First-principles data

Compound & Symmetry & System & experiment & Method & Remark & Result \\
\hline
YRhAg$_2$ & #139 & - & - & r²SCAN & - & average Bader volume per Y atom 14.0 Å3; average Bader volume per Rh atom 21.3 Å3; average Bader volume per Ag atom 18.9 Å3 \\
cubic double perovskite Ba$_2$GdRuO$_6$ & - & - & - & r²SCAN & - & average Bader charge of Ba 1.59 e; average Bader charge of Gd 2.09 e; average Bader charge of Ru 2.15 e; average Bader charge of O -1.24 e \\
ordered W$_{0.5}$Mo$_{0.5}$Se$_3$ & #156 & - & - & mBEEF & doubtful: it includes the strain energy of another functional's geometry & heat of formation 0.2 eV/atom \\
ScPt$_2$Si & #63 & electrons & - & r²SCAN with spin–orbit coupling & The undoped crystal's own electrons and holes change the coefficient by 10 μV/K or more up to 10²¹ per cm³ at 300 K, up to 10²¹ at 600 K and up to 10²¹ at 900 K, and the second set's often at heavier doping and lower temperature too. Those values, of which some even have their sign reversed, hang on the overlap, and on giving electrons and holes the same relaxation time & Seebeck coefficient at 600 K and a carrier concentration of 1e+18 cm⁻³ 6 μV K⁻¹; Seebeck coefficient at 600 K and a carrier concentration of 1e+19 cm⁻³ 6 μV K⁻¹; Seebeck coefficient at 600 K and a carrier concentration of 1e+20 cm⁻³ 6 μV K⁻¹; Seebeck coefficient at 600 K and a carrier concentration of 1e+21 cm⁻³ 5 μV K⁻¹ \\
Cs$_2$Ca$_3$(SO$_4$)$_4$ & #14 & - & - & r²SCAN & - & average Bader charge of Cs 0.92 e; average Bader charge of Ca 1.69 e; average Bader charge of S 4.10 e; average Bader charge of O -1.46 e \\
A-type neodymia & - & - & formation enthalpy -442 kcal/mol (298 K) & r²SCAN+rVV10 & - & heat of formation -3.7 eV/atom \\
Zn$_2$As$_2$O$_7$ (zinc pyroarsenate) & #15 & F atom occupying an O lattice site (F$_\text{O}$), 8f site at (0.05, 0.35, 0.44) & - & r²SCAN with HSE06 band edges & - & E$_{ZPL}$ (hole capture, initial charge -1) 2.12 eV; relaxation energy for hole capture in charge state -1 1.09 eV; classical hole capture barrier from the configuration coordinate diagram (initial charge -1) 0.24 eV; luminescence band maximum for radiative capture of a hole by the defect with charge -1 1.03 eV \\
Ag2AlF5 & Immm & - & - & HSE06+BSE & - & binding energy of the first direct exciton 1.520 eV \\
C$_6$H$_4$ClCu$_2$N$_5$ & #9 & - & - & r²SCAN+rVV10 & - & B/G ratio 2.01; P-wave velocity V$_P$ 4.95 km/s; v$_t$ 2.71 km/s; mean acoustic wave velocity 3.02 km/s; θ$_{Debye}$ 408 K; minimum lattice thermal conductivity 1.2 W/mK \\
Rb2UO4 & I4/mmm & - & - & r²SCAN & - & high-frequency dielectric constant ε$_∞$ 3.62; lattice contribution to the permittivity ε$_{latt}$ 7.63; refractive index (RI) 1.90; double refraction 0.235; reflectivity below the band gap 0.097; electronic contribution to the polarizability 14.8 Å³ per formula unit \\
Hf$_2$MoO$_7$ & #4 & - & - & r²SCAN+rVV10 & - & total magnetic moment per atom 0.0 μ_B/atom \\
cubic spinel indium zinc sulfide & - & - & ZnIn2S4 (R3m): refractive index 2.5 (single crystal, at 480 nm, interference fringes at 10 micrometre wavelength); ZnIn2S4 (phase not stated): electronic permittivity 6 (in the basal plane, 300 K, uniaxial (non-spinel) modification, infrared) & r²SCAN & - & high-frequency dielectric constant ε$_∞$ 6.51; lattice contribution to the permittivity ε$_{latt}$ 6.44; refractive index (RI) 2.55; double refraction 0.000; reflectivity below the band gap 0.191; electronic contribution to the polarizability 23.3 Å³ per formula unit \\